When AsKNa2 (Fm-3m, No. 225) is calculated with DFT (LDA), the single-crystal elastic constant C44 is 20.16 GPa, the Poisson's ratio (Voigt–Reuss–Hill average) is 0.237, the longitudinal sound speed in the polycrystalline material is 4.116 km s⁻¹, the speed of sound (shear waves, polycrystal) is 2.417 km s⁻¹ and the θ_D from the mean sound velocity is 280.1 K. We ran SevenNet-l3i5 (machine-learned potential) on FePd5 (P-62m, No. 189) and found that its single-crystal elastic constant C44 is 29.72 GPa, its Poisson's ratio (Voigt–Reuss–Hill average) is 0.375, its longitudinal sound speed in the polycrystalline material is 4.573 km s⁻¹, its speed of sound (shear waves, polycrystal) is 2.045 km s⁻¹ and its θ_D from the mean sound velocity is 279.7 K. When Ba2Mg (I4/mmm, No. 139) is calculated with PET-MAD-S 1.6 (machine-learned potential), the single-crystal elastic constant C44 is 10.00 GPa, the Poisson's ratio (Voigt–Reuss–Hill average) is 0.213, the longitudinal sound speed in the polycrystalline material is 2.627 km s⁻¹, the speed of sound (shear waves, polycrystal) is 1.586 km s⁻¹ and the θ_D from the mean sound velocity is 142.0 K. We ran MACE-MPA-0 (machine-learned potential) on AlAsO4 (aluminium arsenate) (I-4, No. 82) and found that its single-crystal elastic constant C44 is 14.81 GPa, its Poisson's ratio (Voigt–Reuss–Hill average) is 0.180, its longitudinal sound speed in the polycrystalline material is 4.160 km s⁻¹, its speed of sound (shear waves, polycrystal) is 2.598 km s⁻¹ and its θ_D from the mean sound velocity is 327.5 K. When Ti5Rh4Pt (P4/mmm) is calculated with PET-OMat-S (machine-learned potential), the single-crystal elastic constant C44 is 59.96 GPa, the Poisson's ratio (Voigt–Reuss–Hill average) is 0.370, the longitudinal sound speed in the polycrystalline material is 5.231 km s⁻¹, the speed of sound (shear waves, polycrystal) is 2.375 km s⁻¹ and the θ_D from the mean sound velocity is 322.5 K. We ran MACE-MPA-0 (machine-learned potential) on Ni5Ag2Sb (I4/mmm) and found that its single-crystal elastic constant C44 is 75.99 GPa, its Poisson's ratio (Voigt–Reuss–Hill average) is 0.329, its longitudinal sound speed in the polycrystalline material is 4.694 km s⁻¹, its speed of sound (shear waves, polycrystal) is 2.370 km s⁻¹ and its θ_D from the mean sound velocity is 331.5 K. When Au5Cu3 (P4/mmm) is calculated with EAM (force field), the single-crystal elastic constant C44 is 60.84 GPa, the Poisson's ratio (Voigt–Reuss–Hill average) is 0.384, the longitudinal sound speed in the polycrystalline material is 3.393 km s⁻¹, the speed of sound (shear waves, polycrystal) is 1.473 km s⁻¹ and the θ_D from the mean sound velocity is 200.5 K. We ran PET-OMAD-S (machine-learned potential) on LiNbO3-type magnesium metasilicate and found that its single-crystal elastic constant C44 is 138.7 GPa, its Poisson's ratio (Voigt–Reuss–Hill average) is 0.239, its longitudinal sound speed in the polycrystalline material is 10.38 km s⁻¹, its speed of sound (shear waves, polycrystal) is 6.080 km s⁻¹ and its θ_D from the mean sound velocity is 986.2 K. Experimentally, MgSiO3 (Pbca) has a Poisson's ratio of 0.215 (295 K, Voigt-Reuss-Hill average of measured elastic constants). Experimentally, MgSiO3 (perovskite, Pnma) has a longitudinal speed of sound of 10.93 km/s (isotropic aggregate value) and a transverse speed of sound of 6.69 km/s (298 K). Experimentally, MgSiO3 (phase not stated) has a Debye temperature of 710 K. When MgCdO2 (P4/nmm) is calculated with SevenNet-l3i5 (machine-learned potential), the single-crystal elastic constant C44 is 54.61 GPa, the Poisson's ratio (Voigt–Reuss–Hill average) is 0.316, the longitudinal sound speed in the polycrystalline material is 5.978 km s⁻¹, the speed of sound (shear waves, polycrystal) is 3.101 km s⁻¹ and the θ_D from the mean sound velocity is 453.1 K. When SSc2Si (R-3m, No. 166) is calculated with PET-OMAD-S (machine-learned potential), the single-crystal elastic constant C44 is 79.21 GPa, the Poisson's ratio (Voigt–Reuss–Hill average) is 0.268, the longitudinal sound speed in the polycrystalline material is 6.481 km s⁻¹, the speed of sound (shear waves, polycrystal) is 3.648 km s⁻¹ and the θ_D from the mean sound velocity is 457.8 K. We ran DFT-r2SCAN on Co4FeNi5 (P4/mmm, No. 123) (at the lattice parameters of Mn5FeCo4) and found that its single-crystal elastic constant C44 is 109.8 GPa and its highest spin moment of any atom is 3.184 Bohr magnetons. When Co3Si4W (R3, No. 146) is calculated with PET-OMat-S (machine-learned potential), the single-crystal elastic constant C44 is 85.97 GPa, the Poisson's ratio (Voigt–Reuss–Hill average) is 0.308, the longitudinal sound speed in the polycrystalline material is 6.091 km s⁻¹, the speed of sound (shear waves, polycrystal) is 3.208 km s⁻¹ and the θ_D from the mean sound velocity is 463.9 K. When F8Fe2Hf (I-42m, No. 121) is calculated with PET-OMat-S (machine-learned potential), the single-crystal elastic constant C44 is 22.21 GPa, the Poisson's ratio (Voigt–Reuss–Hill average) is 0.370, the longitudinal sound speed in the polycrystalline material is 5.166 km s⁻¹, the speed of sound (shear waves, polycrystal) is 2.346 km s⁻¹ and the θ_D from the mean sound velocity is 341.8 K. When ordered Na0.5Li0.5S (P-6m2, No. 187) is calculated with BEEF-vdW, the single-crystal elastic constant C44 is -55.15 GPa. When Al3As5BGa (R3m, No. 160) is calculated with GFN1-xTB (tight binding), the single-crystal elastic constant C44 is 24.26 GPa, the Poisson's ratio (Voigt–Reuss–Hill average) is 0.330, the H_V (empirical estimate) is 4.434 GPa, the longitudinal sound speed in the polycrystalline material is 5.153 km s⁻¹, the speed of sound (shear waves, polycrystal) is 2.595 km s⁻¹ and the θ_D from the mean sound velocity is 317.0 K. We ran DFT-PBEsol on Ba5Pt2Sn (I4/mcm) and found that its single-crystal elastic constant C44 is 14.92 GPa, its Poisson's ratio (Voigt–Reuss–Hill average) is 0.322, its longitudinal sound speed in the polycrystalline material is 2.532 km s⁻¹, its speed of sound (shear waves, polycrystal) is 1.297 km s⁻¹ and its θ_D from the mean sound velocity is 132.2 K. When AlBi4InSr2 (P4/mmm, No. 123) (1/1 superlattice) is calculated with PET-MAD-S 1.6 (machine-learned potential), the single-crystal elastic constant C44 is 18.88 GPa, the Poisson's ratio (Voigt–Reuss–Hill average) is 0.363, the longitudinal sound speed in the polycrystalline material is 2.613 km s⁻¹, the speed of sound (shear waves, polycrystal) is 1.213 km s⁻¹ and the θ_D from the mean sound velocity is 130.4 K. We ran SevenNet-0 (machine-learned potential) on C4NbTi3 (R-3m, No. 166) and found that its single-crystal elastic constant C44 is 166.2 GPa, its Poisson's ratio (Voigt–Reuss–Hill average) is 0.276, its longitudinal sound speed in the polycrystalline material is 9.031 km s⁻¹, its speed of sound (shear waves, polycrystal) is 5.021 km s⁻¹ and its θ_D from the mean sound velocity is 759.9 K. We ran PET-OMAD-S (machine-learned potential) on Sc2C (discandium carbide) (R-3m, No. 166) and found that its single-crystal elastic constant C44 is 11.39 GPa, its Poisson's ratio (Voigt–Reuss–Hill average) is 0.308, its longitudinal sound speed in the polycrystalline material is 5.748 km s⁻¹, its speed of sound (shear waves, polycrystal) is 3.026 km s⁻¹ and its θ_D from the mean sound velocity is 390.1 K. We ran PET-MAD-S 1.6 (machine-learned potential) on C2Nb3P2V (P3m1, No. 156) and found that its single-crystal elastic constant C44 is 177.6 GPa, its Poisson's ratio (Voigt–Reuss–Hill average) is 0.247, its longitudinal sound speed in the polycrystalline material is 7.671 km s⁻¹, its speed of sound (shear waves, polycrystal) is 4.449 km s⁻¹ and its θ_D from the mean sound velocity is 624.6 K. When Ge2La2Lu2O (I4/mmm, No. 139) is calculated with SevenNet-0 (machine-learned potential), the single-crystal elastic constant C44 is 15.25 GPa, the Poisson's ratio (Voigt–Reuss–Hill average) is 0.361, the longitudinal sound speed in the polycrystalline material is 3.648 km s⁻¹, the speed of sound (shear waves, polycrystal) is 1.700 km s⁻¹ and the θ_D from the mean sound velocity is 198.5 K. When BiK4Na2P (P-6m2, No. 187) is calculated with PET-MAD-S 1.6 (machine-learned potential), the single-crystal elastic constant C44 is 9.34 GPa, the Poisson's ratio (Voigt–Reuss–Hill average) is 0.233, the longitudinal sound speed in the polycrystalline material is 3.260 km s⁻¹, the speed of sound (shear waves, polycrystal) is 1.923 km s⁻¹ and the θ_D from the mean sound velocity is 194.1 K. When Ge2PdZr (P4/nmm, No. 129) is calculated with DFT-HSE06, the single-crystal elastic constant C44 is 87.27 GPa, the Poisson's ratio (Voigt–Reuss–Hill average) is 0.262, the longitudinal sound speed in the polycrystalline material is 5.197 km s⁻¹, the speed of sound (shear waves, polycrystal) is 2.953 km s⁻¹ and the θ_D from the mean sound velocity is 378.9 K. We ran DFT-HSE06 on Ga2Lu3RuZn3 (P-62m, No. 189) and found that its single-crystal elastic constant C44 is 53.72 GPa and its longitudinal sound speed in the polycrystalline material is 3.733 km s⁻¹.